Q: What does r²SCAN+rVV10 give for CH5BN2S in Pnma?
A: The mean atomic volume is 10 Å³/atom.
As measured, it has a volume of 11.22 Å³/atom (diffraction).

Q: What does DFT (r2SCAN) give for Ga-site Ti (Ti<sub>Ga</sub>) in amorphous gallium-oxygen (40 at.% Ga and 60 at.% O) (mean of the individual site values) (remark: the same calculation in HSE06 failed its lab check; a learned potential made the glass; only 3 of 6 sites gave a value)?
A: The ε(+1/0) − E<sub>v</sub> is 3.04 eV.

Q: What does DFT (r2SCAN) give for intermetallic RhPd in P3m1, No. 156?
A: The unscreened free-carrier plasma energy ħω_p is 5.99 eV, the smallest principal value of unscreened ħω_p is 4.88 eV, the lowest plasmon energy is 8.55 eV, the plasmonic figure of merit −ε′/ε″ at 633 nm is 0.98, the solar absorptance α<sub>s</sub> (opaque) is 20 % and the daylight transmittance of a 10 nm film is 14 %.

Q: What does DFT (r2SCAN) give for Sc3AgO in I4/mcm?
A: The unscreened plasma frequency is 1.75 eV, the v<sub>F</sub>,rms is 2.76 ×10⁵ m/s, the resistivity–mean free path product (ρλ) is 45.4 ×10⁻¹⁶ Ω m², the minimum plasma frequency is 1.55 eV, the maximum plasma frequency is 2.10 eV and the resistivity scaling figure of merit ρλ for the best axis is 33.5 ×10⁻¹⁶ Ω m².

Task: estimate the DFT-PBEsol result for the barium tin sulfide Ba<sub>5</sub>SnS<sub>6</sub> in C2/m, No. 12 (remark: doubtful).
Answer: harmonic average of the effective mass of holes over crystal directions 1.695 m0

Q: What does hybrid DFT (HSE06) give for Y-site Ge (Ge<sub>Y</sub>) in cubic Y<sub>2</sub>O<sub>3</sub> in Ia-3, No. 206 (remark: some electrons of Ge_Y(-3) may be the host's own)?
A: The total magnetization for charge state q = -3 is 0 μB.

Task: estimate the hybrid DFT (HSE06) result for CdIn<sub>2</sub>Se<sub>3</sub>S in P1, No. 1.
Answer: calculated direct band gap 1.98 eV and calculated band gap in the presence of spin-orbit coupling 1.89 eV

Q: What does hybrid DFT (HSE06) give for the strontium aluminum bismuth oxide Sr<sub>2</sub>AlBiO<sub>6</sub> in I4/m, No. 87?
A: The mean atomic volume is 12 Å³/atom.

Task: estimate the hybrid DFT (HSE06) result for WPt3Ni in C2/c.
Answer: DOS near E<sub>F</sub> (about ±0.2 eV) 0.517 states/eV per atom

Q: What does HSEsol give for LiCaY3GeS4 in Cm?
A: The calculated energy gap is 0.6 eV.

Task: estimate the DFT (r2SCAN) result for the zirconium ruthenium osmium silicide Zr<sub>2</sub>Ru<sub>3</sub>OsSi<sub>2</sub> in Pn-3m, No. 224.
Answer: formation energy -0.7 eV atom⁻¹

Q: What does DFT (r2SCAN) give for 3R-CuInO<sub>2</sub>?
A: The incompressibility is 140 GPa.

Task: estimate the r²SCAN+rVV10 result for C5H6CdCl3N3O2 in C2/c.
Answer: E<sub>hull</sub> 300 meV atom⁻¹, cohesive energy 4.31 eV atom⁻¹ and theoretical density 2.31 g/cm³

Task: estimate the PET-OMAD-S+D3(BJ) (machine-learned potential) result for the zinc bismuth telluride ZnBi<sub>2</sub>Te in R3m, No. 160.
Answer: formation energy 0.0 eV atom⁻¹

Q: What does hybrid DFT (HSE06) give for LuGaH4F2 in I4/mmm?
A: The calculated energy gap is 3.3 eV.

Task: estimate the r²SCAN + SOC result for holes in silver aluminum telluride AgAlTe<sub>2</sub> in I-42d, No. 122.
Answer: Seebeck coefficient α for a doping density of 1e+18/cm³ at 900 K 643 μV/K, Seebeck coefficient α for a doping density of 1e+19/cm³ at 900 K 446 μV/K, Seebeck coefficient α for a doping density of 1e+20/cm³ at 900 K 261 μV/K and Seebeck coefficient α for a doping density of 1e+21/cm³ at 900 K 109 μV/K

Task: estimate the DFT (r2SCAN) result for FeO in C2/m.
Answer: theoretical density 6.23 g/cm³, cohesive energy 5.02 eV atom⁻¹ and density of states at the Fermi level 0.191 per eV per atom
When FeO (Fm-3m) is measured, the cohesive energy is 4.84 eV per atom. When FeO (wüstite, NaCl type, Fm-3m) is measured, the density is 5.7 g/cm³ (iron-deficient Fe1-xO).

Q: What does r²SCAN+rVV10 with HSE06 band edges give for the rock-salt KH(100)/rhombohedral Ba<sub>3</sub>Nb<sub>2</sub>O<sub>8</sub>(01-12) heterointerface?
A: The barrier height for holes going from KH to Ba<sub>3</sub>Nb<sub>2</sub>O<sub>8</sub> is 2.21 eV and the barrier height for electrons going from Ba<sub>3</sub>Nb<sub>2</sub>O<sub>8</sub> to KH is 0.524 eV.

Q: What does DFT (r2SCAN) give for RbInGeCl6 in Pc?
A: The formation energy is -1.4 eV atom⁻¹.

Q: What does DFT (r2SCAN) give for intermetallic WAu<sub>3</sub> in Pmmn, No. 59 (uniaxial ε_[010] = +1.5%, ε<sub>⊥</sub> = 0)?
A: The DOS near E<sub>F</sub> (about ±0.2 eV) is 1.040 states/eV per atom, the elastic strain energy is 2.563 meV atom⁻¹ and the applied uniaxial stress (σ > 0 for tension) is 3.173 GPa.

Task: estimate the HSE06 + SOC result for holes in cadmium telluride CdTe in P6<sub>4</sub>22, No. 181.
Answer: Seebeck coefficient α for a doping density of 1e+18/cm³ at 300 K 479 μV/K, Seebeck coefficient α for a doping density of 1e+19/cm³ at 300 K 284 μV/K, Seebeck coefficient α for a doping density of 1e+20/cm³ at 300 K 103 μV/K and Seebeck coefficient α for a doping density of 1e+21/cm³ at 300 K 18 μV/K

Q: What does DFT (r2SCAN) give for intermetallic Sc<sub>3</sub>Fe in Pnma, No. 62?
A: The net magnetic moment μ is 0.0 μB per atom.

Task: estimate the DFT (r2SCAN) result for Ti8C3N3S2 in P-3m1.
Answer: NN Ti–C separation 2.09 Å, NN Ti–N separation 2.11 Å and NN Ti–S separation 2.47 Å

Q: What does DFT (r2SCAN) give for N migration by the interstitial mechanism in Al2O3 (θ-phase, charge -3) (remark: this method missed its lab check)?
A: The [0 1 0] migration barrier is 1.54 eV.

Task: estimate the r²SCAN+rVV10 result for the thorium palladium antimonide Th<sub>6</sub>PdSb<sub>2</sub> in P-62m, No. 189.
Answer: unscreened free-carrier plasma energy ħω_p 3.22 eV, smallest principal value of unscreened ħω_p 2.33 eV, lowest plasmon energy 14.30 eV, plasmonic figure of merit −ε′/ε″ at 633 nm 0.63, solar absorptance α<sub>s</sub> (opaque) 32 % and daylight transmittance of a 10 nm film 23 %

Task: estimate the r²SCANh result for GdCdAsO in P4/nmm, No. 129.
Answer: highest spin moment of any atom 6.783 μB

Task: estimate the DFT-PBEsol result for the (110) surface plane of intermetallic Hf<sub>2</sub>MnIn in P4/mmm, No. 123 (slab thickness = 8.9 Å).
Answer: work function 4.4 eV

Q: What does mBEEF give for the (001) surface of RbAuBr4 in P21/c (17.5 Å film)?
A: The surface electron affinity (EA) is 5.4 eV.

Task: estimate the GFN1-xTB (tight binding) result for the tungsten molybdenum titanium selenide WMo<sub>2</sub>TiSe<sub>8</sub> in P3m1, No. 156 (remark: doubtful: it relaxed to a cell whose proportions differ from the given one's by over 8%).
Answer: DOS near E<sub>F</sub> (about ±0.4 eV) 0.332 states/eV per atom

Q: What does HSEsol+SOC give for intermetallic Nb<sub>2</sub>Pd<sub>3</sub> in Immm, No. 71 (under uniaxial strain of +3% in the [010] direction)?
A: The DOS near E<sub>F</sub> (about ±0.2 eV) is 0.580 states/eV per atom.

Q: What does DFT (r2SCAN) give for intermetallic LaSc<sub>2</sub>Pd<sub>2</sub> in I4/mmm, No. 139?
A: The n(Pd 4d) per atom summed over filled states is 9.2 and the Pd 4d-band center vs. E<sub>F</sub> (occupied states) is -3.76 eV.

Q: What does optB88-vdW give for TaHf2S2Se4 in P3m1 (remark: doubtful: it includes the strain energy of another functional's geometry)?
A: The formation energy is -1.3 eV atom⁻¹.